Calculated properties

With r2SCAN meta-GGA, we obtain for GaAl2As3 (Cc) an elastic constant (C11) of 144 GPa, an elastic constant (C12) of 44.8 GPa, an elastic constant (C13) of 35.6 GPa, an elastic constant (C22) of 144 GPa, an elastic constant (C23) of 35.8 GPa and an elastic constant (C33) of 153 GPa. With r2SCAN+rVV10 with HSE06 band edges, we obtain for bromine replacing selenium (BrSe) in CuTiPSe5 (P-1) (2i site, fractional coordinates 0.06, 0.23, 0.53, growth regime where this defect forms most readily) a formation energy with Fermi level in mid gap of 0.89 eV. Calculations on ScMg2Ag2 (Cmmm) with r2SCAN meta-GGA yield a colour CIELAB (L*) of 81, a colour CIELAB (a*) of 0.00, a colour CIELAB (b*) of -2 and a colour CIELAB (C*) of 2. With r2SCAN+rVV10, we obtain for amorphous 59.8ZnO-14.9In2O3-17.2SnO2-8SiO2 (mol%) (remark: a learned potential made the glass) a density of 5.975 g/cm³, a Young's modulus of 99.874 GPa, a mean coordination of the cations of 4.875, a mean bond length of 2.033 Å and a formation energy of -1.790 eV/atom. As measured, SiO2 (P42/mnm) has a highest zone-centre phonon of 966.2 cm⁻¹ (Raman). Calculations on pyrite-type silica with PBE0 (remark: without LO-TO splitting) yield a highest zone-center phonon frequency of 844 cm⁻¹. With r2SCAN+rVV10, we obtain for Na3Sc2TiTe6 (C2/m) an energy above hull of 9 meV/atom, a cohesive energy of 3.90 eV/atom, a density of 4.82 g/cm³ and a formation energy with spin-orbit coupling of -1.249 eV/atom. Calculations on Sr2Pd5Ga3 (Ibam) with r2SCAN meta-GGA yield a field gradient Vzz (Sr) of -2.05 ×10²¹ V/m², a field gradient's asymmetry (Sr) of 0.41, a quadrupole coupling size (Sr) of 15.1 MHz and a highest NQR line (Sr) of 2.48 MHz. Calculations on Li7Ba2 (C2/m) (no spin) with r2SCAN+rVV10 yield a formation energy of 0.02 eV per atom. Calculations on C6H4Cl2O2 (P2_1/c) with r2SCAN+rVV10 yield an electron mass (at 12° from the normal to the ab plane) of 1.9 m_e, an electron mass (at 12° from a) of 7.0 m_e and an electron mass (along b) of 9.6 m_e. Calculations on Sr2SbO2Te2 (C2/m) with r2SCAN+rVV10 yield an electrons per atom (filled shells, Sb 5s) of 1.6, a band centre from the Fermi level (filled shells, Sb 5s) of -8.54 eV, an electrons per atom (filled shells, Sb 5p) of 2.1, a band centre from the Fermi level (filled shells, Sb 5p) of -4.89 eV, an electrons per atom (filled shells, O 2p) of 5.2 and a band centre from the Fermi level (filled shells, O 2p) of -3.15 eV. With r2SCAN+rVV10 shifted to the HSE06 gap, we obtain for K2CaYbBi2 (P-4m2) a computed onset above band gap of 0.24 eV, an onset of direct absorption at 10 per μm of 1.70 eV, a direct absorption at 589 nm of 7.8 per μm and an efficiency of an ideal solar cell 0.5 μm thick by direct absorption of 26.3 %. Calculations on niobium monoxide (Pm-3m) ([001], [110] shear strain component = +6.75%) with PET-MAD-S 1.6 (machine-learned potential) yield an energy relative to the unstrained cell of 15.08 meV/atom and a shear stress of 5.772 GPa. Calculations on Sc4Pd2CuIn(10-10) surface (R-3m) (4.1 Å thick film) with HSE12 yield a work function of 3.20 eV. Calculations on Hg4Se3S (Pm) with rev-vdW-DF2 yield a volume of 26.7 Å³ per atom. With HSE06 hybrid DFT, we obtain for Ge3Si5 (Pmm2) a computed band gap of 0.93 eV. With rev-vdW-DF2, we obtain for SnZnS2 (R3m) a lowest optical phonon at the zone centre (negative if imaginary) of 40.69 cm⁻¹.